First-principles data

[PBEsol] SrCuGa₂Al(100) (I-4m2, No. 119), thickness t = 10.5 Å: surface energy = 1.10 J/m^2
[r²SCAN+SOC] ZnAuF₅ (P-1, No. 2), n-type conduction: maximum PF/τ at 300 K = 13 ×10¹⁰ W/(m K² s), maximum PF/τ at 600 K = 22 ×10¹⁰ W/(m K² s), maximum PF/τ at 900 K = 23 ×10¹⁰ W/(m K² s)
[PBEsol] MgPb₅ (P-62m, No. 189): volumetric mass density = 10.24 g/cc, nearest-neighbor distance averaged over all atoms = 3.393 Å, a = 5.918 Å, unit cell dimension c = 5.669 Å, average distance from the Pb site to its 12 nearest neighbors = 3.437 Å
[r2SCAN] Y₂ScGe₂ (P4/mbm, No. 127): volume magnetization μ0M = 0.055 T, spin polarization P at the Fermi energy = 1 %
[HSE06] ErCuS₂ (Pnma, No. 62), V(S) center, Wyckoff position 4c at (0.3, 0.25, 0.26) (remark: further charges may be stable; 4f levels left out): (+2/0) charge transition level above the VBM = 1.26 eV, (+2/0) charge transition level below the CBM = 1.40 eV
[HSE06] rhombohedral lanthanum aluminate: theoretical band gap = 5.31 eV [expt.: band gap 5.6 eV (single crystal, optical measurement)]
[LAK] cubic spinel cadmium chromite: magnetic moment = 0.86 μ_B/atom
[r²SCAN with HSE06 band edges] NdEr₃S₆ (P2₁/m, No. 11), Mg(Nd) center, in the growth environment that most promotes this defect: defect formation energy ΔHD,q (q = +1, EF = EV) = 1.12 eV, defect formation energy ΔHD,q (q = -1, EF = EV) = 2.02 eV